Ca3 Co2 O5 (Pmn2₁)
functional: r2SCAN+U
V/N: 13.1 Å3/atom

Co1 Fe3 N2 Ni2 Zn2 (Fmmm)
functional: r2SCAN
average distance between Co and its 2 nearest neighbours: 1.869 Å

Cu1 In4 Ni1 (P4/mmm)
functional: HSE06
lowest optical phonon frequency at Γ (imaginary shown as negative): 71.58 cm^-1

ZrFe3Zn9 (C2/m)
functional: r2SCAN
volume magnetization μ0M: 0.16 T
Fermi-level spin polarization: -16 %

CeRh3B (Pm-3m)
functional: r2SCAN+rVV10
computed E_gap: 0.00 eV
experiment: band gap 0 eV (a metal, no gap)

B2 S3 Ti4 (P6̄m2)
functional: r2SCAN
computed E_gap: 0.00 eV

Ag2 Ba1 Ga1 Zn1 (Imm2)
functional: r2SCAN
Drude plasma frequency: 4.53 eV
root-mean-square Fermi velocity: 6.01 ×10⁵ m/s
λ × ρ0: 15.9 ×10⁻¹⁶ Ω m²
ωp,min: 3.50 eV
largest principal value of ωp: 5.05 eV
ρλ product along the best axis: 12.8 ×10⁻¹⁶ Ω m²

Cu1 Ge2 La1 Rh1 (I4̄m2)
functional: r2SCAN
remark: metallic, and in good metals electrons carry most of the heat
Pugh's ratio B/G: 2.71
speed of longitudinal sound waves: 4.56 km/s
shear-wave speed cs: 2.27 km/s
average acoustic velocity: 2.55 km/s
Debye characteristic temperature: 286 K
lower limit of lattice thermal conductivity: 0.72 W/m-K

Ac1 O8 Rb3 Ta2 (P3̄m1)
functional: r2SCAN shifted to the HSE06 gap
direct absorption onset at α = 1 μm⁻¹: 6.26 eV
computed absorption onset energy minus bandgap: 0.72 eV
direct absorption onset at α = 10 μm⁻¹: 6.83 eV
α at 589 nm (direct transitions only): 0.00 per μm
limiting efficiency of a 0.5-micrometre-thick solar cell based on the direct absorption spectrum: 0.0 %

Tl2MnBr3Cl (Immm)
functional: r2SCAN+U+rVV10
mean Bader atomic volume of thallium: 32.5 Å^3
mean Bader atomic volume of manganese: 11.3 Å^3
mean Bader atomic volume of bromine: 36.4 Å^3
mean Bader atomic volume of chlorine: 26.7 Å^3

In1 Nb1 Ti6 (Pm3̄)
functional: r2SCAN
zz component of the Ti electric-field-gradient tensor in its principal axis system: -2.70 ×10²¹ V/m²
EFG asymmetry parameter η at the Ti site: 0.96
unsigned quadrupole coupling constant (QCC) of Ti: 16.1 MHz
highest zero-field quadrupole resonance frequency of the Ti nuclei: 3.11 MHz
zz component of the Nb electric-field-gradient tensor in its principal axis system: -0.86 ×10²¹ V/m²
EFG asymmetry parameter η at the Nb site: 0.00

C2 Ru1 Sc2 (P4/mbm)
functional: r2SCAN
unscreened Drude plasma energy: 3.90 eV
smallest eigenvalue of the unscreened plasma frequency tensor: 2.57 eV
energy of the lowest-lying plasmon: 13.75 eV
solar-weighted absorptance of an optically thick sample: 49 %
T_lum (film thickness 10 nm): 29 %
hyperbolic bandwidth: 0.12 eV